Simulation summary

r²SCAN+U run on tetragonal Cu2AgBaF8 (I-4) finished: calculated VBM–CBM gap = 0.0 eV
HSE06 run on monoclinic NiCa2TeO6 (P21/c) finished: calculated VBM–CBM gap = 4.2 eV
HSE06 run on monoclinic Na2NiAsO7C (P21/m) finished: calculated VBM–CBM gap = 1.4 eV
HSE06 run on monoclinic AgNaF2 (P21/m), +2% uniaxial strain along [100] finished: calculated VBM–CBM gap = 2.7 eV
PBEsol run on cubic NiPtBa2Se6 (Fm-3m) finished: calculated VBM–CBM gap = 0.0 eV
HSE06 run on AgSeO4 (Pnma) finished: calculated VBM–CBM gap = 2.0 eV
G0W0 with spin-orbit coupling run on Be2GeSiP4 (I-4) finished: calculated VBM–CBM gap = 1.8 eV
r²SCANh run on MgZnSn2As4 (I-4) finished: calculated VBM–CBM gap = 1.0 eV
r2SCAN run on tetragonal Pd4Ti3As4 (I-42m) finished: calculated VBM–CBM gap = 0.8 eV
HSE06 run on Pd3AuSn2Sb6 (R-3), (0001) surface, 3.8 Å film finished: calculated VBM–CBM gap = 0.0 eV
r2SCAN run on DyPtIn (P-62m) (remark: 4f levels left out) finished: calculated VBM–CBM gap = 0.0 eV
HSE06 run on monoclinic Co2Y2Si2C (C2/m) finished: calculated VBM–CBM gap = 0.0 eV
HSE06 run on orthorhombic ZnAg2Pt6 (Fmmm), +1.2% biaxial strain in the (001) plane finished: calculated VBM–CBM gap = 0.0 eV
HSE06 run on orthorhombic Ga6Ba5O14 (Cmc21) finished: calculated VBM–CBM gap = 4.6 eV
HSE06 run on monoclinic Nb3TaGa4O16 (C2), -3.6% uniaxial strain along [001] finished: calculated VBM–CBM gap = 4.9 eV
HSE06 run on orthorhombic Zn2BaAs2 (Fddd) finished: calculated VBM–CBM gap = 0.7 eV; vs expt.: Zn2BaAs2 (tetragonal ThCr2Si2-type (beta), I4/mmm): band gap 0.23 eV (ceramic, four-probe dc conductivity)
MS1 run on cubic PtLuLiGe (F-43m), on the lattice of LiLuNiGe finished: calculated VBM–CBM gap = 1.2 eV
r2SCAN run on orthorhombic AlFeGe2 (Pmma) finished: calculated VBM–CBM gap = 0.0 eV
HSE06 run on monoclinic SnLa6S5 (C2/m) finished: calculated VBM–CBM gap = 0.0 eV
HSE06 run on Cd2PbZnSTe3 (Amm2), on the lattice of Cd2HgZnSTe3 finished: calculated VBM–CBM gap = 0.0 eV
r2SCAN run on monoclinic In2Co3O8 (C2/m) finished: calculated VBM–CBM gap = 0.0 eV
HSE06 run on tetragonal SiSe2 (I-42d) finished: calculated VBM–CBM gap = 3.3 eV; vs expt.: SiSe2 (phase not stated): band gap 2.4 eV
r2SCAN run on orthorhombic GaCuSr2 (Amm2) finished: calculated VBM–CBM gap = 0.0 eV
HSE12 run on CsHgBrICl (P21/m) finished: calculated VBM–CBM gap = 3.5 eV